DFT results

PtIrTaTiSi2 [Pmm2] / DFT (PBEsol) / calculated band-gap energy 0.50 eV
Ag4Te2S [C2/m] / HSE06 hybrid DFT / calculated band-gap energy 0.00 eV
Mg8TeS7 [F-43m] / DD-r2SCANH with spin-orbit coupling / calculated band-gap energy 4.04 eV
Hf2ZrTiN4 [R-3m], (11-20) surface, 6.3 Å film / r2SCAN meta-GGA / calculated band-gap energy 0.00 eV
KCl2 [Fm-3m] / r2SCAN+D3(BJ) / calculated band-gap energy 0.00 eV
Al2SrO4 [C2] / r2SCAN meta-GGA / calculated band-gap energy 4.88 eV [expt.: Al2SrO4 (P21): optical gap = 6.5 eV (onset of fundamental absorption in VUV spectra)]
In3AlGaP2As3 [Pm] / DFT (PBEsol) / calculated band-gap energy 0.22 eV
NbAlO4 [Cmmm] / r2SCAN0 / calculated band-gap energy 4.13 eV
Au2Ca [P6/mmm] / HSE06 hybrid DFT / calculated band-gap energy 0.00 eV
α-spodumene (AlLiSi2O6) / r2SCAN+D3 / calculated band-gap energy 6.54 eV
RuMn [Pm-3m] / HSE12 (remark: doubtful) / calculated band-gap energy 0.00 eV
RhNiO2 [Pmmm] / HSE06 hybrid DFT / calculated band-gap energy 0.00 eV
AuNaH2S2 [Pm] / SCAN / calculated band-gap energy 1.31 eV
CaLaNb2O6 [R32] / HSE12s+SOC / calculated band-gap energy 0.00 eV
C10H16N4O5 [C2/c] / HSE06 hybrid DFT / calculated band-gap energy 4.92 eV
HgAg4Si2S7 [Cc] / HSE06 hybrid DFT / calculated band-gap energy 2.03 eV
ScNiAgF6 [P-31c] / HSE06 hybrid DFT / calculated band-gap energy 4.99 eV
Cd4ZnBeTe6 [Cm] / AM05 / calculated band-gap energy 1.08 eV
Ca2Cs2Si3O9 [Pc] / HSE06 hybrid DFT / calculated band-gap energy 5.99 eV
InTeS(010) surface [P2_1/c], slab thickness = 10.4 Å / HSE12 / calculated band-gap energy 1.63 eV
SrB2SiS6 [P1] / DSH / calculated band-gap energy 4.33 eV
Bi2PdNiSr [P2_1/m] / r2SCAN+rVV10 / calculated band-gap energy 0.00 eV
GdKSiSe4 [P2_1] / HSE06 hybrid DFT / calculated band-gap energy 3.07 eV
Ba3Sc2WO9 [P-3m1] / HSE06 hybrid DFT / calculated band-gap energy 3.97 eV